Calculations on ordered In0.4Ga0.2Al0.4Sb in R3m (at 0.5 GPa) with r2SCAN+D3(BJ)-ATM yield a mean atomic volume of 30.9 A^3/atom.
With r2SCAN meta-GGA, we obtain for KAc2NpO6(O2) in P2/m an average electron effective mass of 5.80 m₀.
With HSE06 hybrid DFT, we obtain for UNa5O5 in C2/m a theoretical Eg^dir of 2.91 eV.
With r2SCAN+rVV10, we obtain for P4/mmm FePt(100) on R-3m Sb2Te2Se(0001) (remark: this method failed a lab check: work of separation) an interface separation energy of 1.70 J/m2.
Calculations on a C_{P} center in AlSr3P3 in Cmce (site 8f at 0 0.21 0.4) with r2SCAN+rVV10 with HSE06 band edges yield a (0/1-) level relative to the valence band maximum of 0.74 eV and a (0/1-) level's depth below the conduction band minimum of 1.06 eV.
With HSE12s, we obtain for Sn2ZnBa in Cmcm a D(E) averaged from about 0.2 eV below to about 0.2 eV above EF of 0.250 states/eV per atom.
With HSE06 with spin–orbit coupling, we obtain for the AlxGa1−xAs (x = 0.5)/GaAs1−xPx (x = 0.5625) heterojunction (substrate: GaAs(001)) a conduction band offset ΔEc (positive if lower in Al0.5Ga0.5As) of -0.113 eV, a valence band offset ΔEv (positive if lower in GaAs0.4375P0.5625) of -0.133 eV, a theoretical band gap of Al0.5Ga0.5As of 1.956 eV and a theoretical band gap of GaAs0.4375P0.5625 of 1.711 eV.
Calculations on NaBS2O8 in P2/c (at 300 K) with r2SCAN meta-GGA yield a phonon frequency at 90% of cumulative κ_lat (grain size 100 nm) of 646 1/cm.
With DFT (PBEsol), we obtain for Mo8Ti(100) in I4/mmm (9.4 Å film) a workfunction of 4.22 eV.
Calculations on IrAgCs2Cl6 in P-3m1 with r2SCAN meta-GGA (remark: without LO-TO splitting) yield a highest phonon wavenumber at q = 0 (without LO–TO splitting) of 305 1/cm.
With PET-MAD-S 1.6 (machine-learned potential), we obtain for ordered AlP0.6Sb0.4 in R3m a mean atomic volume of 23.9 A^3/atom.
With r2SCAN meta-GGA, we obtain for Al2Cu2Sr3 in Pbcm a mean atomic volume of 26.3 A^3/atom.
With RPA@r2SCAN, we obtain for TaZrTiS6 in P3m1 (remark: doubtful: it includes the strain energy of another functional's geometry) a formation energy from the elements of -1.47 eV per atom.
Calculations on Y2Cs3I9 in R-3c with an estimate of Ce³⁺'s light (PBEsol ΔSCF and a learned potential's force constants) yield a Ce(III) luminescence Stokes shift (est.) of 0.32 eV and an estimated spectral width of each of the two luminescence bands of trivalent cerium at room temperature of 215 meV.
With r2SCAN+rVV10 shifted to the HSE06 gap, we obtain for Ga2HgCsBr8 in R-3 a theoretical onset energy in excess of the band gap Eg of 0.13 eV, a direct absorption coefficient at 589 nm of 0.00 per μm and a η_max of an ideal 0.5 μm thick solar cell (direct transitions only) of 3.6 %.
With DFT (PBEsol), we obtain for SnZnZrCd in Pmmm a softest optical mode frequency at q = 0 (negative if unstable) of 102.2 1/cm, an electron-phonon interaction constant lambda of 0.266 and a conduction-electron mean free path at room temperature of 14.17 nm.
With r2SCAN+rVV10 with HSE06 band edges, we obtain for a Fe_{i} center in 2H-molybdenum disulfide (in the growth that favours it most) a ΔHf (EF = E_VBM + Eg/2) of 1.66 eV.
With r2SCAN with HSE06 band edges, we obtain for an O_{i} center in brannerite-type cadmium metavanadate a (4+/3+) level's depth below the conduction band minimum of 3.59 eV, a (1+/0) level relative to the valence band maximum of 1.29 eV, a (1+/0) level's depth below the conduction band minimum of 2.40 eV, a (0/2-) level relative to the valence band maximum of 2.73 eV and a (0/2-) level's depth below the conduction band minimum of 0.96 eV.
With r2SCAN meta-GGA, we obtain for AlZn5Y6 in Cmmm an avg. Bader charge (Y) of 1.47 e, an avg. Bader charge (Zn) of -1.44 e and an avg. Bader charge (Al) of -1.59 e.
With r2SCAN shifted to the HSE06 gap, we obtain for vanadium(III) sulfide in P21/m a theoretical onset energy in excess of the band gap Eg of 0.19 eV, a direct-transition absorption onset at α = 10 × 10⁴ cm⁻¹ of 1.62 eV, a direct absorption coefficient at 589 nm of 23 per μm and a η_max of an ideal 0.5 μm thick solar cell (direct transitions only) of 26.6 %.
Calculations on V2Ta2C3 in C2/m with revTPSS yield a mean atomic volume of 11.2 A^3/atom.
Calculations on interstitial H next to interstitial O in 4H-SiC in P63mc with r2SCAN meta-GGA yield a binding energy for H_{i}¹⁺ + O_{i}⁰ ⇌ (H_{i}–O_{i})¹⁺ (positive if bound) of 1.94 eV and a binding energy for H_{i}¹⁻ + O_{i}⁰ ⇌ (H_{i}–O_{i})¹⁻ (positive if bound) of 0.69 eV.
With r2SCAN meta-GGA, we obtain for stannite-type GaZn2CuS4 a formation energy from the elements of -0.85 eV per atom.
With r2SCAN meta-GGA, we obtain for SrCuC2O6 in P-1 a magnetic moment of 0.10 μB/atom.